DFT results

r2SCAN, quasi-harmonic to first order, at constant pressure, with the electrons' part, if any run on B4 Y1 [No. 127] finished: constant-pressure heat capacity Cp at 300 K computed with the r2SCAN functional = 73.0 J/(mol K)
r2SCAN, quasi-harmonic to first order, at constant pressure, with the electrons' part, if any run on S1 Si1 Zr1 [No. 129] finished: constant-pressure heat capacity Cp at 300 K computed with the r2SCAN functional = 66.9 J/(mol K)
r2SCAN, quasi-harmonic to first order, at constant pressure, with the electrons' part, if any run on La1 Lu1 O5 Ti1 [No. 62] finished: constant-pressure heat capacity Cp at 300 K computed with the r2SCAN functional = 159.2 J/(mol K)
r2SCAN, quasi-harmonic to first order, at constant pressure, with the electrons' part, if any run on DyMg [Pm-3m] finished: constant-pressure heat capacity Cp at 300 K computed with the r2SCAN functional = 49.8 J/(mol K)
r2SCAN, quasi-harmonic to first order, at constant pressure, with the electrons' part, if any run on HfZr4C4 [P-1] finished: constant-pressure heat capacity Cp at 300 K computed with the r2SCAN functional = 178.2 J/(mol K)
r2SCAN, quasi-harmonic to first order, at constant pressure, with the electrons' part, if any run on Ga2 La2 Sn3 [No. 12] finished: constant-pressure heat capacity Cp at 300 K computed with the r2SCAN functional = 176.4 J/(mol K)
r2SCAN, quasi-harmonic to first order, at constant pressure, with the electrons' part, if any run on antiperovskite Sc3AlC [Pm-3m] finished: constant-pressure heat capacity Cp at 300 K computed with the r2SCAN functional = 108.0 J/(mol K)
r2SCAN, quasi-harmonic to first order, at constant pressure, with the electrons' part, if any run on CaCuPt2O6 [Cmmm] finished: constant-pressure heat capacity Cp at 300 K computed with the r2SCAN functional = 187 J/(mol K)
r2SCAN, quasi-harmonic to first order, at constant pressure, with the electrons' part, if any run on Y3ReO7 [C2221] finished: constant-pressure heat capacity Cp at 300 K computed with the r2SCAN functional = 217 J/(mol K)
r2SCAN+rVV10, quasi-harmonic to first order, at constant pressure, with the electrons' part, if any run on orthorhombic MgGeN₂ [No. 33] finished: constant-pressure heat capacity Cp at 300 K computed with the r2SCAN functional = 68.4 J/(mol K)
r2SCAN, quasi-harmonic to first order, at constant pressure, with the electrons' part, if any run on Cu17 Sc2 [No. 166] finished: constant-pressure heat capacity Cp at 300 K computed with the r2SCAN functional = 466 J/(mol K)
r2SCAN, quasi-harmonic to first order, at constant pressure, with the electrons' part, if any run on Co1 Sc1 Ti1 Zn1 [No. 216] finished: constant-pressure heat capacity Cp at 300 K computed with the r2SCAN functional = 96.0 J/(mol K)
r2SCAN, quasi-harmonic to first order, at constant pressure, with the electrons' part, if any run on TaCu3 [P4/nmm] finished: constant-pressure heat capacity Cp at 300 K computed with the r2SCAN functional = 98.0 J/(mol K)
r2SCAN, quasi-harmonic to first order, at constant pressure, with the electrons' part, if any run on Mg4ZnSe5 [Cmc21] finished: constant-pressure heat capacity Cp at 300 K computed with the r2SCAN functional = 232 J/(mol K)
r2SCAN, quasi-harmonic to first order, at constant pressure, with the electrons' part, if any run on orthorhombic YAlO₃ finished: constant-pressure heat capacity Cp at 300 K computed with the r2SCAN functional = 91.5 J/(mol K); vs measured: heat capacity = 91.3 J/(mol K) (298 K, quoted from Aggarwal et al.)
r2SCAN, quasi-harmonic to first order, at constant pressure, with the electrons' part, if any run on LaPt4B [P6/mmm] finished: constant-pressure heat capacity Cp at 300 K computed with the r2SCAN functional = 142.2 J/(mol K)